Calculated properties

Q: What does r2SCAN give for tetragonal intermetallic LaScIn6 (P4/mmm)?
A: The unscreened free-electron (Drude) plasma energy is 5.45 eV, the lowest plasmon energy is 12.02 eV, the −ε′/ε″ (633 nm) is 0.65, the solar absorptance of an opaque sample is 30 %, the luminous transmittance T_lum for a 10 nm thin film is 19 % and the hyperbolic bandwidth is 0.00 eV.

Q: What does r²SCAN+rVV10 give for Li(O2)4 (R-3m)?
A: The B_0 is 23 GPa.

Q: What does r²SCAN+rVV10 give for Sn2BiF (R-3m)?
A: The volume per atom is 23.9 Å3/atom.

Q: What does r²SCAN+rVV10 give for a-Ge0.325As0.1Se0.575 (remark: a learned potential made the glass)?
A: The Born effective charge averaged over As atoms is 0.74 e, the Born effective charge averaged over Ge atoms is 2.28 e and the Born effective charge averaged over Se atoms is -1.40 e.

Q: What does HSE06 give for trigonal strontium magnesium arsenide SrMg2As2 (10-11) (P-3m1) (outermost layer Mg, subsurface As, from the bulk band edges)?
A: The surface ionization potential is 4.05 eV.

Task: estimate the LDA result for tetragonal silver mercury indium selenide AgHg2InSe4 (I-42m) (ε_biax = -3% in the (001) plane).
Answer: strain energy per atom 6.836 meV per atom and avg. in-plane stress (+ = tension) -1.330 GPa

Task: estimate the r2SCAN result for tetragonal intermetallic YCuZnAl2 (I4mm).
Answer: theoretical energy gap 0.00 eV

Q: What does r2SCAN give for Ni5InTe (P4/mmm)?
A: The V_zz at the In nucleus is -3.59 ×10²¹ V/m², the EFG asymmetry (In) is 0.00, the modulus of the indium nuclear quadrupole coupling e²Qq/h is 67.0 MHz, the highest-frequency In NQR line is 11.2 MHz, the V_zz at the Te nucleus is 4.79 ×10²¹ V/m² and the EFG asymmetry (Te) is 0.00.

Q: What does MACE-MPA-0 (machine-learned potential) give for triclinic palladium platinum nickel silicide PdPtNi2Si4 (P1) (P1-type order, 67% pairs of dissimilar atoms)?
A: The volume per atom is 13.5 Å3/atom.

Task: estimate the r2SCAN result for orthorhombic chromium iron phosphide CrFeP (Pnma).
Answer: frequency-pressure slope of the highest phonon mode 3.6 cm-1/GPa, Gruneisen parameter of the highest phonon mode 1.42, minimum of −∂ln ω_i/∂ln V over modes with ω_i ≥ 50 cm-1 1.08 and B_0 182 GPa

Q: What does r2SCAN give for monoclinic U2SbAsSe2 (P21/m) (superlattice with a 2 + 2 repeat)?
A: The magnetization M is 0.91 Bohr magnetons per atom.

Task: estimate the vdW-DF-cx result for triclinic C8H12N4 (P-1) (-2.4% strain applied along the [001] axis).
Answer: m_e* 4.24 m₀

Q: What does r2SCAN give for rhombohedral silver magnesium fluoride AgMgF3 (11-20) (R-3c) (outermost layer 2 F, subsurface F, from the bulk band edges)?
A: The surface ionization potential is 6.97 eV.

Q: What does r2SCAN give for tetragonal ZrSiAs (P4/nmm)?
A: The real part of the relative permittivity at 633 nm is 9.9 and the ε_2 at 633 nm is 12.

Q: What does r2SCAN give for Rb2CdNp3O12 (C2/c)?
A: The E_hull is 55 meV per atom, the cohesive energy E_c is 5.30 eV/atom, the ρ is 5.91 g/cm3 and the formation energy per atom including spin-orbit coupling is -2.585 eV/atom.

Task: estimate the PBEsol result for monoclinic intermetallic Ta5Ru (100) (C2/m) (slab thickness = 9.7 Å).
Answer: work function φ 4.13 eV

Task: estimate the r²SCAN+rVV10 result for monoclinic potassium calcium neptunium bromide KCa2NpBr8 (P2/m).
Answer: electron DOS effective mass 18 m₀, effective conduction band density of states (300 K) 1.9e+21 cm^-3, CB1–CB2 separation within the CBM spin channel 0.10 eV, valence-band hole effective mass 46 m₀, DOS effective mass m*_DOS (holes) 11 m₀ and N_V (300 K) 9.6e+20 cm^-3

Task: estimate the r²SCAN+rVV10 result for monoclinic V3Te4Se2 (C2/m).
Answer: n(Se 4p) per atom summed over filled states 4.5 and band center ε_4p − E_F of occupied Se states -3.16 eV

Q: What does r²SCAN+rVV10 with HSE06 band edges give for a Te vacancy in B8 MgTe (defect formation energy minimized over growth conditions) (remark: further charges may be stable)?
A: The ΔE_f(q = +2) with the Fermi energy at the VBM is -0.99 eV and the ΔE_f(q = +1) with the Fermi energy at the VBM is 0.39 eV.

Task: estimate the r²SCAN+rVV10 shifted to the HSE06 gap result for hexagonal LiBrO4·3H2O (P63mc).
Answer: lowest photon energy with direct absorption coefficient α_dir ≥ 1 μm⁻¹ 6.13 eV, theoretical absorption onset energy minus bandgap 0.54 eV, lowest photon energy with direct absorption coefficient α_dir ≥ 10 μm⁻¹ 7.10 eV, α_dir(589 nm) 0.00 per μm and theoretical maximum power conversion efficiency of a 0.5 μm thick solar cell from direct absorption 0.0 %

Q: What does PBEsol give for cubic cadmium hafnium oxide Cd6HfO8 (Fm-3m) (fixed Ca6HfO8 cell) (remark: doubtful: the gap is so narrow that the bands may be crossed or inverted)?
A: The theoretical energy gap is 0.04 eV.

Task: estimate the HSE06 result for monoclinic Bi2SO6 (001) (C2/c) (slab thickness = 3.9 Å).
Answer: surface formation energy 0.24 J/m^2

Experimentally, P (Cmce) has a highest zone-centre phonon of 467 cm⁻¹ (orthorhombic A17 black phosphorus, Raman).
Task: estimate the rVV10 result for black phosphorus (P) (remark: without LO-TO splitting).
Answer: maximum zone-center phonon frequency (no LO-TO splitting) 452 cm⁻¹

Q: What does r2SCAN give for monoclinic calcium scandium niobium oxide Ca2ScNbO6 (C2/m)?
A: The V_zz at the Ca nucleus is -2.82 ×10²¹ V/m², the EFG asymmetry (Ca) is 0.50, the modulus of the calcium nuclear quadrupole coupling e²Qq/h is 2.79 MHz, the highest-frequency Ca NQR line is 0.582 MHz, the V_zz at the Sc nucleus is -1.30 ×10²¹ V/m² and the EFG asymmetry (Sc) is 0.50.

Task: estimate the r2SCAN result for La3OsO8 (P-1).
Answer: highest spin moment in any atom-centred sphere 0.36 μ_B

Task: estimate the r2SCAN result for hexagonal intermetallic ThPtIn (10-10) (P-62m) (outermost layer Th, subsurface Pt).
Answer: outward relaxation of surface Th atoms relative to the slab center -0.23 Å

Task: estimate the HSE06 result for inverse trirutile Mn2TeO6 (P42/mnm).
Answer: highest zone-centre vibrational wavenumber from HSE06, excluding the LO shift 783 cm⁻¹, HSE06 integrated intensity of the strongest infrared band 2849 km/mol per formula unit, HSE06 total integrated infrared absorption intensity per unit volume 74.04 km/mol per Å³, fraction of the total IR intensity in the strongest line (HSE06) 39 % and HSE06 frequency of the most intense IR mode 490 cm⁻¹

Q: What does HSE06 give for rhombohedral MgInSbTe (R3m)?
A: The theoretical energy gap is 1.20 eV.

Task: estimate the r²SCAN+D3(BJ) result for trigonal hafnium zirconium titanium selenide HfZrTiSe6 (P312) (ε_biax = +0.5% in the (0001) plane).
Answer: volume per atom 24.4 Å3/atom

Task: estimate the r2SCAN result for cubic potassium thallium neptunium oxide K2TlNpO6 (Fm-3m).
Answer: formation enthalpy -2.06 eV/atom

Q: What does r²SCAN+rVV10 give for triclinic (C4H6O2N2)(C4H4O4) (P-1)?
A: The m_e* at 21° from a is 1.1 m₀, the conduction-band effective mass 10° off the ac-plane normal is 3.4 m₀ and the electron effective mass at 18° from the c axis is 4.8 m₀.

Task: estimate the r²SCAN+U shifted to the HSE06 gap result for 6H-RbNiF3.
Answer: RI (long-wavelength limit) 1.53, high-frequency dielectric constant 2.35, index of refraction at 589 nm 1.54, long-wavelength Δn 0.005, Δn(589 nm) 0.006 and Abbe number (ν_d) 74